DFT results

formula & space group & case & method & remark & result & lab value \\
\hline
monoclinic La$_{6}$SbSe$_{3}$S$_{2}$ & C2/m & - & r²SCAN+rVV10 & - & volume-specific absorption cross-section σ$_{abs}$/V of a small sphere in H₂O (400–700 nm) 20 μm²/μm³; volume-specific absorption cross-section σ$_{abs}$/V of a small sphere in H₂O (700–1350 nm) 25 μm²/μm³ & - \\
trigonal KNaPuF$_{6}$ & P$\bar{3}$1c & - & DFT-r2SCAN & - & magnitude of the spin contribution to the plutonium magnetic moment in the presence of SOC 3.36 μB; net μ$_{spin}$ (SOC) 3.86 μB per formula unit & - \\
SrNi(SeO4)2 & R-3 & - & r²SCAN+U & - & conduction-band effective mass 0.52 m_0 & - \\
cubic PrNi$_{4}$Cd & F$\bar{4}$3m & - & DFT-r2SCAN & - & CIELAB lightness L* 81; CIELAB red-green coordinate a* 0.00; CIE b* 12; CIELAB chroma C* 12 & - \\
orthorhombic VNiRuRh & Pmmm & - & DFT-r2SCAN & - & first-neighbor distance r(Ni–Rh) 2.56 Å; first-neighbor distance r(V–Ru) 2.56 Å & - \\
tetragonal TiMnCu$_{4}$Al$_{2}$ & P4/mmm & - & DFT-r2SCAN & - & B$_{0}$ 138 GPa & - \\
rhombohedral Ni$_{3}$TiSb$_{2}$(PO$_{4}$)$_{6}$ & R3 & - & r²SCAN+U & - & onset of opposite-spin states below the top of the valence band 0.03 eV; E$_{CBM}$(opposite spin) − E$_{CBM}$ 0.04 eV & - \\
tetragonal Ir$_{2}$MnAl & P4/mmm & - & HSE03 & - & lowest zone-centre optic mode frequency (negative when imaginary) 117.5 cm-1 & - \\
triclinic C$_{12}$H$_{14}$CoN$_{4}$O$_{6}$ & P$\bar{1}$ & - & r²SCAN+rVV10 & - & ∂E$_{g}$/∂p -61.6 meV/GPa; theoretical derivative of the band gap with respect to ln V 0.89 eV; theoretical hydrostatic deformation potential of the lowest direct gap (dE/d ln V) 0.89 eV; logarithmic derivative of the magnetic moment with respect to volume -0.03; bulk modulus 14.4 GPa & - \\
tetragonal Ti$_{3}$Nb$_{3}$W$_{2}$Al$_{4}$ & I4/mmm & - & optB86b-vdW & - & DOS within ~0.4 eV of E$_{F}$ 0.778 states/eV per atom & - \\
orthorhombic zirconium pyrophosphate (ZrP$_{2}$O$_{7}$) & Pnnm & - & DFT-HSE06 & - & theoretical bandgap energy 6.11 eV & - \\
39.9Al$_{2}$O$_{3}$-35SiO$_{2}$-25.2MgO glass (mol%) & - & - & DFT-r2SCAN & a learned potential made the glass & zero-frequency dielectric constant 7.936 & - \\
BaAg2Ga & P63/mmc & - & DFT-r2SCAN & - & Ga 4p orbital occupancy per atom 3.0; Ga 4p-band center vs. E$_{F}$ (occupied states) -2.08 eV & - \\
La4N3S & R-3m & - & DFT-r2SCAN & - & Re(ε) at 633 nm 4.9; imaginary dielectric function ε$_{2}$(633 nm) 0.30 & - \\
tetragonal NbPd$_{5}$Ag$_{2}$ & I4/mmm & - & linear response in r²SCAN & - & electron-phonon coupling constant λ (r2SCAN) 0.15 & - \\
84GeO$_{2}$-16PbO glass (mol%) & - & - & r²SCAN+rVV10 & a learned potential made the glass & ρ 4.703 g cm⁻³; E 45.5 GPa; average cation coordination 4.41; bond length (mean) 1.924 Å; formation energy -1.70 eV atom⁻¹ & - \\
cubic Zr$_{2}$TiNb & Fm$\bar{3}$m & - & DFT-r2SCAN & - & average QTAIM atomic volume of Zr 19.5 Å³; average QTAIM atomic volume of Ti 16.3 Å³; average QTAIM atomic volume of Nb 28.2 Å³ & - \\
trigonal rubidium hexafluorohafnate (Rb$_{2}$HfF$_{6}$) & P$\bar{3}$m1 & (01$\bar{1}$1) slab, terminated by 2 F, with F beneath & DFT-r2SCAN & - & surface energy σ 0.20 J m⁻² & - \\
antiperovskite Ba3SnO & Pm-3m & - & SOGGA & - & V/N 31.0 Å³ per atom & volume 32.34 Å³/atom (diffraction) \\
AgAlSe$_{2}$(110) deposited on LaAsTe(001) & - & - & r²SCAN+rVV10 & - & work of separation W$_{sep}$ 0.80 J m⁻²; minimum atom–atom distance between film and substrate 2.64 Å; interface dipole 1.03 eV & - \\
amorphous Hf63Y27Si10 oxide & - & - & r²SCAN+rVV10 & a learned potential made the glass & ρ 7.73 g cm⁻³ & - \\
tetragonal Fr$_{2}$MoOCl$_{5}$ & I4mm & neutral interstitial chlorine (Cl$_\text{i}$), 36-atom cell, from the pure elements & DFT-PBEsol & - & formation enthalpy 0.90 eV & - \\
rhombohedral Rb$_{3}$Pu$_{3}$SnTe$_{8}$ & R$\bar{3}$m & - & r²SCAN+rVV10 & - & magnitude of the spin contribution to the plutonium magnetic moment in the presence of SOC 4.67 μB; net μ$_{spin}$ (SOC) 14.01 μB per formula unit & - \\
orthorhombic Y$_{2}$TeS$_{2}$ & Immm & - & DFT-HSE06 & - & high-frequency dielectric constant 5.85; n 2.42; refractive index anisotropy (Δn) 0.280; electronic zero-frequency reflectivity R(0) 0.172; clamped-ion polarisability 22.0 Å³ per formula unit & - \\
cubic NaBaRhH$_{6}$ & F$\bar{4}$3m & - & DFT-r2SCAN & - & shear modulus G 15.6 GPa; E 40.7 GPa; Poisson's ratio 0.30; mass density 3.81 g cm⁻³; bulk modulus 34.7 GPa; universal anisotropy index A^U 0.29 & - \\
rhombohedral CdGaSbS & R3m & fluorine substituting for sulfur (FS), in the growth that favours it most & r²SCAN+rVV10 with HSE06 band edges & - & formation energy E$_{f}$ of the defect with charge +1 for a Fermi level at the top of the valence band 0.89 eV; formation energy E$_{f}$ of the defect with charge -1 for a Fermi level at the top of the valence band 1.87 eV & - \\
monoclinic Mn$_{3}$Pd$_{7}$ & C2/m & - & DFT-r2SCAN & - & shear modulus G 58 GPa; E 156 GPa & - \\
polar Dion–Jacobson phase CsNdNb$_{2}$O$_{7}$ & - & - & r²SCAN shifted to the HSE06 gap & 4f levels left out & energy at which direct absorption first reaches 1 per micrometre 4.24 eV; theoretical offset of the absorption onset above the band gap 0.17 eV; energy at which direct absorption first reaches 10 per micrometre 5.23 eV; α$_{dir}$(589 nm) 0.00 per μm; ideal PCE at 0.5 μm absorber thickness (direct transitions only) 0.0 % & - \\
hexagonal NbN(10$\bar{1}$2) deposited on Cu(100), lattice match 3 & - & - & r²SCAN+rVV10 & - & work of separation W$_{sep}$ 3.44 J m⁻²; minimum atom–atom distance between film and substrate 2.51 Å; contact potential difference -0.572 eV & - \\
PuMg3Rh4 & P4/mmm & - & DFT-r2SCAN & - & magnitude of the spin contribution to the plutonium magnetic moment in the presence of SOC 3.80 μB; net μ$_{spin}$ (SOC) 3.86 μB per formula unit & - \\
trigonal TiCuAgF$_{8}$ & P3m1 & - & DFT (LDA) & - & DOS within ~0.4 eV of E$_{F}$ 0.679 states/eV per atom; largest atomic spin magnetic moment 0.062 μB & - \\
orthorhombic La$_{2}$WN$_{4}$ & Fddd & mobile holes (h⁺) & HSE06 with spin–orbit coupling & - & highest power factor normalised by the relaxation time at room temperature 17 ×10¹⁰ W/(m K² s); highest power factor normalised by the relaxation time at 600 K 35 ×10¹⁰ W/(m K² s); highest power factor normalised by the relaxation time at 900 K 43 ×10¹⁰ W/(m K² s) & - \\